Calculations on VPd2 (Immm) with PET-OMAD-S (machine-learned potential) yield a shear modulus (Hill average) of 88.70 GPa, a Young's modulus (Hill average) of 233.6 GPa, a Poisson's ratio (Hill average) of 0.316, a longitudinal speed of sound in a polycrystal of 5.596 km/s, a transverse speed of sound in a polycrystal of 2.900 km/s and an elastic Debye temperature of 402.5 K. With PET-OMat-S (machine-learned potential), we obtain for RuNiAl2 (P4/mmm) a shear modulus (Hill average) of 96.63 GPa, a Young's modulus (Hill average) of 243.8 GPa, an elastic constant C11 of 265.5 GPa, an elastic constant C12 of 124.4 GPa, an elastic constant C13 of 114.4 GPa and an elastic constant C33 of 296.7 GPa. Calculations on In3GaSe4 (P3m1) with PET-OMAD-S+D3(BJ) (machine-learned potential) yield a shear modulus (Hill average) of 15.57 GPa, a Young's modulus (Hill average) of 40.80 GPa, an elastic constant C11 of 72.41 GPa, an elastic constant C12 of 28.21 GPa, an elastic constant C13 of 17.37 GPa and an elastic constant C33 of 56.97 GPa. With DFT-PBEsol, we obtain for Al3NAs2 (I-4m2) a shear modulus (Hill average) of 46.53 GPa, a Young's modulus (Hill average) of 120.0 GPa, an elastic constant C11 of 179.3 GPa, an elastic constant C12 of 56.29 GPa and an elastic constant C13 of 72.81 GPa. Calculations on Zr3TiC4 (Pm-3m) with PET-OMAD-S (machine-learned potential) yield a shear modulus (Hill average) of 145.4 GPa, a Young's modulus (Hill average) of 356.4 GPa, a highest zone-centre vibration of the computed cell of 564.9 cm⁻¹, an energy of mixing from ZrC and TiC in the Fm-3m structure of 66.79 meV/atom, a Poisson's ratio (Hill average) of 0.225 and a longitudinal speed of sound in a polycrystal of 8.038 km/s. With PET-OMAD-S (machine-learned potential), we obtain for γ-magnesium silver antimonide a shear modulus (Hill average) of 15.25 GPa, a Young's modulus (Hill average) of 42.26 GPa, an elastic constant C11 of 69.17 GPa, an elastic constant C12 of 58.21 GPa, an elastic constant C44 of 29.32 GPa and a Poisson's ratio (Hill average) of 0.386. In the lab, MgAgSb (I-4c2) shows a Young's modulus of 55 GPa (polycrystal, nanostructure, indentation). With PET-OMat-S (machine-learned potential), we obtain for AuCuPd (P2/m) (1 + 1 superlattice) a shear modulus (Hill average) of 34.17 GPa and a Young's modulus (Hill average) of 95.09 GPa. Calculations on ScInSi2O7 (C2) with PET-OMAD-S (machine-learned potential) yield a shear modulus (Hill average) of 65.10 GPa, a Young's modulus (Hill average) of 172.0 GPa, a highest zone-centre vibration of the computed cell of 1122 cm⁻¹, an energy of mixing from Sc2Si2O7 and In2Si2O7 in the C2/m structure of 3.673 meV/atom, a Poisson's ratio (Hill average) of 0.321 and a longitudinal speed of sound in a polycrystal of 7.663 km/s. Calculations on stishovite (silicon dioxide) (uniaxially strained by -1% along [100]) with DFT-PBEsol yield a shear modulus (Hill average) of 216.3 GPa, a Young's modulus (Hill average) of 523.7 GPa, an energy relative to the unstrained cell of 0.838 meV/atom, a uniaxial stress, positive in tension of -3.110 GPa and a Poisson's ratio (Hill average) of 0.211. Experimentally, SiO2 (stishovite, P42/mnm) has a Young's modulus of 536.16 GPa (298 K, isotropic aggregate average from single-crystal elastic constants). Experimentally, unstrained SiO2 (P42/mnm) has a shear modulus of 220 GPa (ultrasonic sound velocities) and a Poisson's ratio of 0.204 (ultrasonic sound velocities). With PET-OMat-S (machine-learned potential), we obtain for Ta2Nb3N5 (P-6m2) a shear modulus (Hill average) of 218.6 GPa, a Young's modulus (Hill average) of 537.0 GPa, an elastic constant C11 of 611.3 GPa, an elastic constant C12 of 191.5 GPa, an elastic constant C13 of 148.5 GPa and an elastic constant C33 of 772.7 GPa. Calculations on HfPdSi (F-43m) with PET-OMAD-S (machine-learned potential) yield a shear modulus (Hill average) of 53.74 GPa, a Young's modulus (Hill average) of 145.8 GPa, an elastic constant C11 of 220.1 GPa, an elastic constant C12 of 143.4 GPa, an elastic constant C44 of 67.37 GPa and a Poisson's ratio (Hill average) of 0.356. With PET-OMAD-S (machine-learned potential), we obtain for NaInS2 (R-3m) a shear modulus (Hill average) of 29.28 GPa, a Young's modulus (Hill average) of 72.95 GPa, an elastic constant C11 of 101.4 GPa, an elastic constant C12 of 35.15 GPa, an elastic constant C13 of 24.74 GPa and an elastic constant C33 of 68.67 GPa.